Experiment gives FeSi (P213) a shear modulus of 116.5 GPa (ultrasonic interferometry with synchrotron X-rays) and a Young's modulus of 312 GPa (polycrystal, 273 K, flexural resonance). When FeSi (Pm-3m) is calculated with MACE-MPA-0 (machine-learned potential), the polycrystalline shear modulus in the Voigt-Reuss-Hill approximation is 161.0 GPa, the Hill Young's modulus E_H is 418.5 GPa, the elastic tensor component C11 is 561.4 GPa, the elastic tensor component C12 is 241.8 GPa, the elastic tensor component C44 is 161.8 GPa and the Hill-averaged Poisson ratio is 0.300.
When intermetallic FeCoNi2 (P4/mmm, No. 123) is calculated with r2SCAN, the electronic DOS in a window of about ±0.2 eV centered on the Fermi energy is 0.593 states/eV per atom, the mean magnitude of the group velocity on the Fermi surface is 3.997 10⁵ m/s, the spin polarization near E_F is -53.15 % and the max. atomic spin moment m_s is 3.044 μ_B.
When In2ZnGeN4 (Pm, No. 6) (at the lattice parameters of In2ZnSnN4) is calculated with PBEsol, the softest optical mode frequency at q = 0 (negative if unstable) is 92.53 cm⁻¹.
We ran PBEsol on intermetallic Pt2CuZn (R-3m, No. 166) and found that its formation energy per atom is -0.28 eV per atom.
When In3Ga2Sb5 (R3m) is calculated with SG4 (remark: doubtful: it includes the strain energy of another functional's geometry), the formation energy per atom is -0.02 eV per atom.
We ran r2SCAN+DMFT at 600 K with a fixed double counting, paramagnetic, with an assumed rate for phonons on Mn3Pd (P-4m2) and found that its dc resistivity ρ at T = 600 K (DMFT) is 138 μΩ·cm and its thermopower S (DMFT, PM phase, 600 K) is -1 uV/K.
We ran LAK on Pd2Si3 (palladium silicide) (P-4c2, No. 116) (remark: doubtful: it includes the strain energy of another functional's geometry) and found that its formation energy per atom is 0.08 eV per atom.
When the (001) surface plane of intermetallic Mn2Al9 (P21/c, No. 14) (top layer a half-occupied layer of Al, then 3 Al and, on the other side, top layer a half-occupied layer of Al, then Mn) is calculated with r2SCAN, the average surface energy is 1.24 J m⁻² and the directionally averaged mean tensile surface stress f is 0.9 N/m.
When the (10-14) surface plane of RbPbAt3 (R3c, No. 161) is calculated with r2SCAN+rVV10, the specific surface energy is 0.18 J m⁻².
When HfZr2NbN4 (hafnium zirconium niobium nitride) (P2/m, No. 10) is calculated with r2SCAN, the visible light transmittance of a 10 nm film is 47 %, the bandwidth of hyperbolic dispersion is 0.00 eV and the ⟨ε_2^inter⟩ (800–2500 nm) is 39.
We ran r2SCAN + SOC on Bi3In5O12 (Ia-3d) and found that its bandgap (r2SCAN, SOC included) is 2.55 eV.
When TlC3H2S (P-1) is calculated with r2SCAN, the shear modulus of elasticity is 7.8 GPa, the E is 20.3 GPa, the Poisson coefficient is 0.31, the D_calc is 4.39 g/cc, the bulk modulus under hydrostatic loading is 16.6 GPa and the universal elastic anisotropy index is 2.5.
When MgAu(SeO3)2 (C2/m, No. 12) is calculated with r2SCAN, the electric field gradient (EFG) V_zz at magnesium nuclei is -1.58 ×10²¹ V/m², the asymmetry parameter of the electric field gradient at Mg is 0.30, the abs(C_Q) for Mg is 7.58 MHz, the highest ν_NQR(Mg) is 2.23 MHz, the electric field gradient (EFG) V_zz at selenium nuclei is -35.0 ×10²¹ V/m² and the asymmetry parameter of the electric field gradient at Se is 0.21.
In the lab, TiAl (P4/mmm) shows a formation enthalpy of -72.7 kJ/mol. We ran r2SCAN on gamma TiAl and found that its formation energy per atom is -0.45 eV per atom.
When V2MoO8 (vanadium molybdenum oxide) (C2/m, No. 12) is calculated with r2SCAN, the CBM effective mass is 0.23 m_0.
When Ni2CoSi (P21/m) is calculated with r2SCAN, the mean combined spin moment of each Co atom and the polarization it induces is 1.72 μ_B.
We ran r2SCAN with HSE06 band edges on interstitial Al in Al2MoO6 (P42/mnm) (remark: further charges may be stable) and found that its trap level E_t − E_v (+3/+2) is 1.49 eV and its trap depth E_c − E_t (+3/+2) is 0.72 eV.
We ran r2SCAN+U+rVV10 on C14H28CoNa2O20 (P-1, No. 2) and found that its single-crystal elastic constant C11 is 34.8 GPa, its single-crystal elastic constant C12 is 13.1 GPa, its single-crystal elastic constant C13 is 19.7 GPa, its single-crystal elastic constant C22 is 42.4 GPa, its single-crystal elastic constant C23 is 31.9 GPa and its single-crystal elastic constant C33 is 95.5 GPa.
When the (101) surface plane of LaAu3Si (lanthanum gold silicide) (I4mm, No. 107) (top layer a half-occupied layer of La, then Au) is calculated with r2SCAN, the average surface energy is 1.07 J m⁻² and the directionally averaged mean tensile surface stress f is 1.0 N/m.
We ran r2SCAN on the (11-20) surface plane of intermetallic AgInSn (R3m, No. 160) (film 5.0 angstroms in thickness) (remark: doubtful) and found that its electronic DOS in a window of about ±0.2 eV centered on the Fermi energy is 0.486 states/eV per atom.
When Fr2Se2 (francium selenide) (Immm, No. 71) is calculated with r2SCAN+rVV10, the hole effective mass along b is 1.0 m_0, the effective hole mass along the crystallographic c axis is 1.3 m_0 and the m_h* along a is 1.9 m_0.
We ran r2SCAN+rVV10 shifted to the HSE06 gap on Li2AgBiBr6 (lithium silver bismuth bromide) (C2, No. 5) and found that its threshold energy for direct absorption of 1 per micrometer is 3.63 eV, its calculated absorption onset energy minus bandgap is 0.02 eV, its threshold energy for direct absorption of 10 per micrometer is 3.82 eV, its direct-transition absorption coefficient α(589 nm) is 0.00 per μm and its maximum theoretical PV efficiency for a 0.5-micrometer-thick absorber (direct absorption only) is 0.7 %.
We ran r2SCAN+rVV10 on R-3c FeBO3(0001) on R-3c Al2O3(0001) and found that its W_sep is 1.43 J m⁻², its d_min (film–substrate) is 1.41 Å and its interface dipole is 0.0991 eV.
We ran r2SCAN on Ca2AlTiO6 (calcium aluminum titanium oxide) (C2/m, No. 12) and found that its spontaneous magnetization is 0.11 T and its spin polarization at E_F is -92 %.
We ran HSE06 on the (10-14) surface plane of MgTi2(PO4)3 (R-3c, No. 167) (top layer O, then TiO, from the bulk band edges) and found that its CBM depth below vacuum is 4.65 eV.
We ran r2SCAN on intermetallic Pt3Zn2 (P4/mmm, No. 123) and found that its ρλ figure of merit along the worst transport axis is 14.2 ×10⁻¹⁶ Ω m².
We ran r2SCAN on CaScIrO6 (P-31c) (at 300 K) and found that its 100 × F_cubic/F_harmonic at classical thermal displacements is 17, its % of heat-carrying phonon scattering from 4ph processes is 5 and its percentage contribution of tunneling to thermal conductivity is 6.
When ZrSi deposited on Si(110), with P segregation is calculated with r2SCAN, the interface energy E_int is 1.16 J m⁻².
We ran HSE06+BSE on GeS (P4/nmm, No. 129) and found that its median optical excitation energy is 2.312 eV.
We ran r2SCAN+rVV10 on an AgAlS2(101) [I-42d]/ZnSiAs2(101) [I-42d] junction (remark: this method missed its lab check) and found that its ΔE_v (film relative to the substrate) is -0.69 eV.
When KUI2Br8 (P-1) is calculated with r2SCAN+rVV10, the abs(C_Q) for I is 2819 MHz and the highest ν_NQR(I) is 846 MHz.
When intermetallic CaY3Al2 (Pmma, No. 51) is calculated with r2SCAN, the electric field gradient (EFG) V_zz at calcium nuclei is 0.22 ×10²¹ V/m², the asymmetry parameter of the electric field gradient at Ca is 0.39, the abs(C_Q) for Ca is 0.221 MHz and the highest ν_NQR(Ca) is 0.047 MHz.